According to r²SCAN+rVV10, ZnCaBaSb2 in Cmc21 has a shear modulus G of 26.2 GPa, a tensile modulus of 64.9 GPa, a Poisson's ratio ν of 0.24, a mass density of 5.19 g/cm3, a B of 40.1 GPa and a universal anisotropy factor AU of 0.56.

According to r²SCAN+rVV10, Tm2TeS2 in Immm has a shear modulus G of 29 GPa and a tensile modulus of 74 GPa.

According to r2SCAN meta-GGA, Al4Au3PdSr2 in P-4m2 has a shear modulus G of 28.5 GPa, a tensile modulus of 76.8 GPa, a Poisson's ratio ν of 0.35, a mass density of 7.78 g/cm3, a B of 83.2 GPa and a universal anisotropy factor AU of 0.59.

According to r2SCAN meta-GGA, La2Zn2InGa in P3m1 has a shear modulus G of 41.2 GPa, a tensile modulus of 101 GPa, a Poisson's ratio ν of 0.23, a mass density of 6.70 g/cm3, a B of 60.9 GPa and a universal anisotropy factor AU of 0.47.

At the r2SCAN meta-GGA level, Sc3AlO2 in P63/mmc shows a shear modulus G of 88 GPa and a tensile modulus of 215 GPa.

At the r2SCAN meta-GGA level, Ag11La3 in Immm shows a shear modulus G of 19.7 GPa, a tensile modulus of 54.5 GPa, a Poisson's ratio ν of 0.38, a mass density of 8.59 g/cm3, a B of 76.8 GPa and a universal anisotropy factor AU of 0.10.

At the r2SCAN meta-GGA level, ScHSe in P-6m2 shows a shear modulus G of 76.0 GPa, a tensile modulus of 181 GPa, a Poisson's ratio ν of 0.19, a mass density of 4.98 g/cm3, a B of 98.6 GPa and a universal anisotropy factor AU of 0.03.

At the r2SCAN meta-GGA level, ReOsAlSi2 in I4mm shows a shear modulus G of 167 GPa and a tensile modulus of 409 GPa.

At the GGA-PBEsol level, TiWGe2Si2 in F222 shows a shear modulus G of 107 GPa and a tensile modulus of 265 GPa.

According to r2SCAN meta-GGA, Pt3Ca2Si in R-3m has a shear modulus G of 55.8 GPa, a tensile modulus of 147 GPa, a Poisson's ratio ν of 0.32, a mass density of 10.7 g/cm3, a B of 136 GPa and a universal anisotropy factor AU of 0.90.

At the r2SCAN meta-GGA level, Ir2Ba4O9 in P-3m1 shows a shear modulus G of 50.8 GPa, a tensile modulus of 129 GPa, a Poisson's ratio ν of 0.27, a mass density of 7.50 g/cm3, a B of 89.0 GPa and a universal anisotropy factor AU of 0.75.

At the r²SCAN+rVV10 level, ε-InSe shows a shear modulus G of 15.4 GPa, a tensile modulus of 39.1 GPa, a Poisson's ratio ν of 0.27, a mass density of 5.47 g/cm3, a B of 25.1 GPa and a universal anisotropy factor AU of 1.2. Measurements on InSe (3-layer polytype, R3m) find a bulk modulus of 24 GPa (single crystal, single-crystal X-ray diffraction under pressure). Measurements on InSe (rhombohedral, R3m) find a density of 5.53 g/cm³.